crystal, symmetry, case, functional, remark, result, measured
B2NP, P3m1, at 4.5 GPa, HSE06 hybrid DFT, -, calculated min. direct gap 1.972 eV, -
Rb2BaCrI6, P-1, -, r2SCAN+rVV10, -, volumetric mass density 4.48 g/cm^3; decomposition energy (negative if stable) 21 meV/atom; atomisation energy per atom 3.11 eV per atom, -
SnGeSe4, P2/m, "sheet, 2 layers", PBE+D3(BJ), -, cleaving energy 0.4 J m-2, -
LaMgSi2, Cmmm, -, r2SCAN meta-GGA, -, net magnetization 0.0 μB/atom, -
copper, -, "+1.6% biaxial strain in the (001) plane, other dimensions held", r2SCAN meta-GGA, -, calculated energy gap 0.0 eV, "unstrained Cu (Fm-3m): band gap 0 eV (a metal, no gap)"
K4MnPd3F12, P-1, -, HSE06 hybrid DFT, -, calculated energy gap 2.7 eV, -
Ni4PdInP, P4/mmm, -, r2SCAN meta-GGA, -, cell volume per atom 13 Å3/atom, -
rhombohedral barium titanate, -, at 2.5 GPa, DFT (PBEsol), doubtful, average lattice thermal conductivity at 300 K 5.749 W m⁻¹ K⁻¹; lattice thermal conductivity κ_⊥ (normal to c) at 300 K 5.713 W m⁻¹ K⁻¹; lattice contribution to the c-axis thermal conductivity at 300 K 5.819 W m⁻¹ K⁻¹; direction-averaged lattice contribution to the thermal conductivity at 300 K with every element isotopically pure 5.772 W m⁻¹ K⁻¹, "BaTiO3 (P4mm) at ambient pressure: thermal conductivity 2.9 W/(m K) (322 K), thermal conductivity 5.5 W/(m K) (in the basal plane, 300 K, steady state), thermal conductivity 2.6 W/(m K) (single crystal, along c, 295 K, frequency-domain thermoreflectance)"
dibarium ferrite, Pmma, transition: Néel, "r2SCAN linear response, Monte Carlo", -, T_N (linear response) 657 K, -
NiTeSe, P-3m1, -, r2SCAN meta-GGA, -, volumetric mass density 7.09 g/cm^3; decomposition energy (negative if stable) 25 meV/atom; atomisation energy per atom 3.40 eV per atom; electronic DOS g(E_F) 0.59 per eV per atom, "NiTeSe (kitkaite, hexagonal, P-3m1): density 7.19 g/cm³"
alpha-lithium oxide, -, -1% biaxial strain in the (001) plane, mBJ, doubtful, average electron effective mass 0.59 m₀, -
P5S, Imm2, -, r2SCAN meta-GGA, -, "Debye-averaged speed of sound 2.93 km/s; maximum sound velocity over all directions 7.75 km/s; lowest elastic wave velocity along any direction 2.09 km/s; characteristic acoustic impedance of the polycrystalline material 9.7 MRayl; Cahill–Watson–Pohl κ_L,min at T = 300 K 0.64 W m⁻¹ K⁻¹", -
RbAgTe, Pmma, -, r2SCAN+rVV10, -, cell volume per atom 36 Å3/atom, -
Tl2C15F2, P321, -, r2SCAN+rVV10, -, formation energy per atom -0.4 eV per atom, -
TiCoRuGa, F-43m, -, r2SCAN meta-GGA, -, net magnetization 0.0 μB/atom, -
KUVO6, Cmme, -, r2SCAN meta-GGA, -, volumetric mass density 3.94 g/cm^3; decomposition energy (negative if stable) 48 meV/atom; atomisation energy per atom 5.99 eV per atom, -
lithium metaborate, P41212, -, r2SCAN meta-GGA, -, volumetric mass density 2.85 g/cm^3; decomposition energy (negative if stable) 17 meV/atom; atomisation energy per atom 5.91 eV per atom, LiBO2 (P21/c): density 2.18 g/cm³
trigonal cesium nonachlorodibismuthate, -, start: HSE06, derived from G₀W₀@HSE06, -, band gap increase from HSE06 to G0W0 1.42 eV, -
Cs2AlBS4, Fddd, -, r2SCAN+rVV10, -, minimum optical phonon frequency at q = 0 9 cm^-1; highest zone-centre vibrational frequency including the LO shift 628 cm^-1, -
barium iodate, C2/c, -, DFT (PBE), -, formation energy per atom -1.1 eV per atom, formation enthalpy -1027 kJ/mol (298 K)
LiPt5, P6/mmm, -, DFT (PBEsol), -, compression modulus 187 GPa, -
ZrPtGe, F-43m, -2% uniaxial strain along [110], DFT (PBEsol), -, calculated energy gap 1.1 eV, -
sodium yttrium fluoride, I41/amd, -, r2SCAN meta-GGA, -, shear modulus 36 GPa; Young's modulus 94 GPa, -
TiAl3-type NbGa3, -, -, r2SCAN meta-GGA, -, cell volume per atom 16 Å3/atom, volume 15.69 Å³/atom (diffraction)